Computed values

formula & space group & system & functional & result & experiment \\
\hline
TeP2O6F2 & P-3 & sheet, 2 layers & mTASK & surface electron affinity 1.88 eV & - \\
barium gadolinium niobate & #87 & (110) face, O termination above 2 Ba, from the bulk band edges & HSE06 & surface electron affinity 0.30 eV & - \\
zinc-blende ZnS & F-43m & (110) surface, ending in ZnS over ZnS, from the bulk band edges & r2SCAN & surface electron affinity 3.61 eV & surface electron affinity 3.8 eV ((110) face, photoemission ionisation energy minus band gap) \\
BaCF & C2/m & (010) surface, 10.8 Å film & mBEEF & surface electron affinity 0.93 eV & - \\
In4As3P & Pmm2 & (001) surface, ending in half a plane of In over AsP, from the bulk band edges & r²SCAN+rVV10 & surface electron affinity 4.47 eV & - \\
InTl4I5 & - & film with its surfaces parallel to the (010) planes, ~10 Å thick, outermost In replaced by Ag & r2SCAN & electron affinity 2.88 eV & - \\
Ru2BiBa3O9 & #15 & (130) face, half a plane of O termination above Ba3BiRu2O3, from the bulk band edges & HSE06 & surface electron affinity 3.13 eV & - \\
HgBeSe2 & I-42d & (101) surface, ending in half a plane of Hg over Se, from the bulk band edges & r2SCAN & surface electron affinity 4.51 eV & - \\
Al2BiAs & I-42d & (110) surface, ending in Al over BiAs, from the bulk band edges & HSE06 & surface electron affinity 3.64 eV & - \\
SnZn2GeAs4 & #82 & (001) face, half a plane of As termination above ZnSn, from the bulk band edges & r2SCAN & surface electron affinity 4.56 eV & - \\
ULi4O5 & #87 & (110) face, film thickness 9.5 Å & r²SCAN+SOC & surface electron affinity 3.24 eV & - \\
RbIF & - & film with its surfaces parallel to the (101) planes, ≈8-Å-thick layer with the outermost Rb substituted by Na, indices in the ordered crystal's lattice basis & optB88-vdW & electron affinity 3.68 eV & - \\